Computed values

When tetragonal perovskite BaTiO3 is calculated with r²SCAN, the cell volume per atom is 13 Å3/atom. When it is measured, the volume is 12.86 Å³/atom (diffraction).

We ran an optimally tuned hybrid (PBE-based) on Cs2NaYCl6 in Fm-3m and found that its SR exact-exchange weight from optimal tuning is 48.2 % and its spread of the WF selected for tuning is 1.60 Å².